Simulation summary

r2SCAN run on RuN2 (Pnnm) finished: N–N nearest-neighbor distance = 1.33 angstrom, first-neighbor distance r(Ru–N) = 2.06 angstrom
r²SCAN with HSE06 band edges run on beta-zinc pyrovanadate (C2/m), missing O atom, Wyckoff site 2c, atomic coordinates 0, 0, 0.5 (remark: further charges may be stable; The perfect crystal gains by a distortion that a defect or a carrier set off in another calculation, so it is probably unstable at 0 K, and these numbers are for the undistorted form) finished: number of unpaired electrons in the +2 charge state = 0.00, number of unpaired electrons in the +1 charge state = 1
r²SCAN+rVV10 run on La4SbO4Cl2 (I4/mmm) finished: mean specific surface energy of the Wulff polyhedron = 0.62 J m⁻², proportion of the equilibrium particle surface occupied by the dominant facet type = 46 %, flatness of the minimum-surface-energy crystal shape = 2.32, elongation of the Wulff shape = 1, Wulff crystal sphericity = 0.80, E_f of a 5 nm nanoparticle = -3.191 eV atom⁻¹
r²SCAN+U run on nickel(II) metavanadate (C2/c), (110) surface, outermost layer O (out of VO2), subsurface VO (out of VO2) and O finished: height of occupied surface states above the valence-band maximum (VBM) = 0.18 eV, azimuthally averaged tensile surface stress = 0.6 N/m
r2SCAN run on Ba2Pd3Ga4Ge (P-4m2) finished: average Ba Bader charge = 1.25 e, average Pd Bader charge = -0.86 e, average Ga Bader charge = 0.15 e, average Ge Bader charge = -0.51 e
r2SCAN run on EuCd11 (I41/amd) finished: density of electronic states at ε_F = 0.23 per eV per atom
PBEsol run on Ni2BeSi2 (P-3m1) finished: magnetic moment per atom = 0.00 μB/atom
rVV10 run on chalcocyanite (cupric sulfate) finished: mean atomic volume = 11.7 Å3/atom; vs measured: volume = 11.30 Å³/atom (diffraction)